First-principles data

With r²SCAN, we obtain for L12 Co3Ti in Pm-3m (-3% (110) biaxial strain) (remark: doubtful) an electronic DOS in a window of about ±0.2 eV centered on the Fermi energy of 0.820 states/eV per atom, a Fermi-surface average of v_F of 2.858 10⁵ m/s, a spin polarisation of the electronic states near the Fermi level of -91.28 %, a maximum spin magnetic moment on a single atom of 1.327 μB, an E_strain of 27.04 meV atom⁻¹ and an average in-plane stress (σ_xx + σ_yy)/2 (tensile > 0) of -12.59 GPa.

With r2SCAN with HSE06 band edges, we obtain for a Li-on-Zn antisite (Li_Zn) in Li3O6SbZn2 in C2/m (remark: further charges may be stable) a N_unpaired (q = 0) of 1 and a N_unpaired (q = -1) of 0.00.

Calculations on ordered HfSe1.5S0.5 in P-3m1 with HSE06 + spin-orbit coupling yield a Seebeck coefficient S (undoped, DOS scattering, 600 K) of 451 μV/K and a Seebeck coefficient S (undoped, DOS scattering, 900 K) of 304 μV/K.

With phonons at Γ and the response to a field (r2SCAN+rVV10), we obtain for ordered Tl2SiTe2.5Se0.5 in P-1 an AMSET input static dielectric constant ε_0 of 22.6 and an effective polar optical phonon energy of 10 meV.

Calculations on CNTi6Zn2 in Fm-3m with r²SCAN yield an interband ε_2 at 3 eV of 13 and an interband ε_2 at 5 eV of 7.4.

Calculations on Sr2ZnIrO6 in P-1 with r²SCAN yield a size of the Zn NMR quadrupolar coupling C_Q of 3.89 MHz and a highest Zn NQR frequency of 1.17 MHz.

With r2SCAN+U, we obtain for K2MgO7V2 in P-421m a bulk modulus B of 41 GPa.

With GGA-PBEsol, we obtain for Ti5Ga3O in P63/mcm a shear elastic modulus of 95 GPa and a Young modulus of 234 GPa.

With r²SCAN, we obtain for LaPt2Si in Cmcm (remark: metallic, and in good metals electrons carry most of the heat) a Pugh's ductility index (B/G) of 4.42, a P-wave velocity V_P of 3.88 km s⁻¹, a transverse elastic wave velocity v_t of 1.62 km s⁻¹, an average sound speed v_avg of 1.83 km s⁻¹, a T_Debye of 201 K and a κ_min of 0.54 W/m·K. In the lab, it shows a Debye temperature of 225 K (polycrystal, calorimetric, low-temperature specific heat).

With r2SCAN+U+rVV10, we obtain for nickel formate dihydrate in P21/c (remark: without LO-TO splitting) a highest optical phonon frequency at Γ of 3472 cm⁻¹.

With LDA, we obtain for LuAP in P21/m (at the lattice parameters of ScAlO3) a calculated band-gap energy of 4.44 eV.

Calculations on potassium hypomanganate in I-42m with r2SCAN+U yield an average spin moment per Mn atom including induced moments of 2 μB.

Calculations on BiLaLuSb in Cm with HSE06 yield an average volume per atom of 32.3 A^3/atom.

With r²SCAN, we obtain for Ca4In5Sn2 in P2/m a number of electrons in occupied 5s states per In atom of 1.4, an occupied In 5s band center relative to the Fermi level of -5.21 eV, a number of electrons in occupied 5p states per In atom of 2.4, an occupied In 5p band center relative to the Fermi level of -2.22 eV, a number of electrons in occupied 5s states per Sn atom of 1.6 and an occupied Sn 5s band center relative to the Fermi level of -7.37 eV.

With r²SCAN, we obtain for Cu3NiZn2 in Pmmm (spin-orbit: if heavy) an electrical resistivity of a square nanowire 8 nm wide at 300 K (r2SCAN, with any SOC correction) of 12.6 uOhm cm.

With r²SCAN, we obtain for SrMg2Ga2N4 in Cm an elastic stiffness constant C11 of 208 GPa, an elastic stiffness constant C12 of 68.2 GPa, an elastic stiffness constant C13 of 103 GPa, an elastic stiffness constant C22 of 264 GPa, an elastic stiffness constant C23 of 70.6 GPa and an elastic stiffness constant C33 of 209 GPa.

Calculations on Bi3LaS6 in P21/m with r2SCAN + spin-orbit coupling (remark: The undoped crystal's own electrons and holes change the coefficient by 10 μV/K or more up to 10¹⁸ per cm³ at 900 K, and the second set's often at heavier doping and lower temperature too. Those values hang on the gap, and on giving electrons and holes the same relaxation time. r2SCAN usually makes a gap too narrow. HSE06 gives these bands a gap of 1.32 eV) yield a Seebeck coefficient α (undoped, direction of maximum σ, T = 600 K) of -312 μV/K, a Seebeck coefficient α (undoped, direction of maximum σ, T = 900 K) of -209 μV/K, a Seebeck coefficient S of the undoped material at 600 K along the axis of second-highest conductivity of -309 μV/K, a Seebeck coefficient S of the undoped material at 900 K along the axis of second-highest conductivity of -183 μV/K, an intrinsic S at T = 600 K along the principal axis with the smallest σ of 176 μV/K and an intrinsic S at T = 900 K along the principal axis with the smallest σ of 132 μV/K.

With r²SCAN, we obtain for V8Zn in I4/mmm a crystal density of 6.47 g/cm^3.

With HSE06, we obtain for orthorhombic lead dibromide a calculated E_g^dir of 4.215 eV. When it is measured, the band gap is 4.23 eV (from exciton spectrum).

With r²SCAN, we obtain for KBS4O14 in Cc an E above hull of 0.0 meV atom⁻¹, a cohesive energy per atom of 4.47 eV/atom and a crystal density of 2.29 g/cm^3.

With GGA-PBEsol, we obtain for double perovskite strontium aluminum tantalate (+2% (110) biaxial strain) a static dielectric constant of 31.3. As measured, unstrained Sr2AlTaO6 (Fm-3m) has a static permittivity of 12.

Calculations on AgAu3Fr4S4 in C2/m with HISS+SOC yield a calculated band-gap energy of 2.83 eV.

Calculations on LaInTe2 in Amm2 with HSE06 yield a calculated minimum direct band gap of 0.66 eV, a bandgap calculated with spin–orbit coupling (SOC) of 0.44 eV and a calculated lowest direct energy gap with spin–orbit effects of 0.63 eV.

With GGA-PBEsol, we obtain for P at the S position (P_S) in K2MoO3S in P-1 (substitution level 1/4) (remark: doubtful: it relaxed to a cell whose proportions differ from the given one's by over 8%) an energy of substitution of 2.87 eV.

Calculations on N2TiV in R-3m (non-spin-polarized) with r²SCAN yield a formation energy of -1.56 eV/atom.

With r²SCAN, we obtain for NiRh3Zn4 in P4/mmm (remark: metallic, and in good metals electrons carry most of the heat) a Pugh's ductility index (B/G) of 2.34, a P-wave velocity V_P of 5.41 km s⁻¹, a transverse elastic wave velocity v_t of 2.82 km s⁻¹, an average sound speed v_avg of 3.16 km s⁻¹, a T_Debye of 401 K and a κ_min of 1.1 W/m·K.

Calculations on AuNb3Rh2 in P4/mmm with r²SCAN yield a maximum ρλ over the transport axes of 10.3 ×10⁻¹⁶ Ω m².

With r2SCAN + spin-orbit coupling, we obtain for mobile electrons in B6O18Sr7Zr in R-3 a thermoelectric power (TEP) at 300 K with doping of 1e+18 per cubic centimetre of -554 μV/K, a thermoelectric power (TEP) at 300 K with doping of 1e+19 per cubic centimetre of -357 μV/K, a thermoelectric power (TEP) at 300 K with doping of 1e+20 per cubic centimetre of -173 μV/K and a thermoelectric power (TEP) at 300 K with doping of 1e+21 per cubic centimetre of -31 μV/K.

Calculations on B2CoIrN2Y2 in P-4m2 with r²SCAN yield an elastic stiffness constant C11 of 328 GPa, an elastic stiffness constant C12 of 153 GPa, an elastic stiffness constant C13 of 144 GPa, an elastic stiffness constant C33 of 403 GPa, an elastic stiffness constant C44 of 115 GPa and an elastic stiffness constant C66 of 143 GPa.

Calculations on the cubic Li2Te(111)/antifluorite Na2Te(111) interface with r2SCAN+rVV10 yield a work of separation per unit area of 0.323 J/m2, a d_min (film–substrate) of 2.93 Å and an interface dipole potential step ΔV of -0.181 eV.

Calculations on Au3Co3Fe in Cm (uniaxial strain ∥ [100]: +3%) with HSE06 yield a calculated band-gap energy of 0.00 eV.

With r2SCAN + spin-orbit coupling, we obtain for AlLa3S7Ti in P63 a magneto-crystalline anisotropy energy density K_MCA of 0.068 MJ/m³, a magnetocrystalline energy of 0.12 meV per magnetic atom and a magnetization due to electron spin of 0.08 T.